Computed values

[r2SCAN] Te in place of Ge or Si at the interface of Si0.75Ge0.25 on Si(001), 1.69×10¹⁴ per cm² (remark: the alloy is an ordered stand-in): substitutional impurity energy on the silicon site in the second atomic plane of Si0.75Ge0.25, referenced to the principal interface site = 0.04 eV, E_rel (Ge site, Si0.75Ge0.25 interior, main interface site = 0) = 0.21 eV, E_rel (Si site, Si0.75Ge0.25 interior, main interface site = 0) = 0.03 eV
[r2SCAN] NiPd3S4 [P42/m]: ion-clamped dielectric constant = 19.6, ionic contribution to the dielectric constant = 1.08, refractive index = 4.43, birefringence Δn = 0.088, reflectance R (hν < Eg) = 0.399, electronic polarizability αe = 27.5 Å³ per formula unit
[r2SCAN] Ti2V2Al [C2/m]: absolute value of the nuclear quadrupole coupling constant of vanadium = 3.15 MHz, V NQR frequency ν_NQR (highest line) = 0.674 MHz, electric field gradient Vzz at Al = 2.09 ×10²¹ V/m², ηQ(Al) = 0.19, absolute value of the nuclear quadrupole coupling constant of aluminum = 7.40 MHz, Al NQR frequency ν_NQR (highest line) = 2.20 MHz
[r2SCAN+rVV10] Cs2PaUSe6 [Fm-3m]: average QTAIM atomic volume of Cs = 36.9 Å^3, average QTAIM atomic volume of Pa = 19.9 Å^3, average QTAIM atomic volume of U = 19.6 Å^3, average QTAIM atomic volume of Se = 35.8 Å^3
[r2SCAN] Ta4Au2CN [P-3m1]: reflectance at 450 nm = 49 %, reflectance at 550 nm = 52 %, reflectance at 633 nm = 56 %, reflectance at 650 nm = 56 %
[LDA] Na2OsCl6 [R-3]: net magnetization = 0.22 μB per atom
[r2SCAN] GaP (gallium phosphide) [Pnnm]: K0 = 84 GPa [measured: GaP (zincblende, F-43m): bulk modulus = 90 GPa (300 K)]
[r2SCAN+rVV10] MoPt2-type VPt2: unit cell dimension a = 2.719 Å, b-axis lattice constant = 3.810 Å, lattice parameter c = 8.329 Å [measured: a = 2.724, b = 8.302 Å (X-ray powder diffraction, on the paper's own axes)]
[r2SCAN+rVV10] Sr3ScP3 [Pnma]: mean phonon frequency ⟨ω⟩ for Sr atoms = 112 cm⁻¹, mean phonon frequency ⟨ω⟩ for Sc atoms = 226 cm⁻¹, mean phonon frequency ⟨ω⟩ for P atoms = 221 cm⁻¹
[r2SCAN+rVV10 and r2SCAN] SrCaZnBi2 [Cmc21]: average electronic dielectric constant = 13.84
[r2SCAN] MgPtIn [F-43m]: G-modulus = 24 GPa, Young modulus = 67 GPa
[r2SCAN] Ag2CdZn3Ga2S8 [P1]: εs = 8.8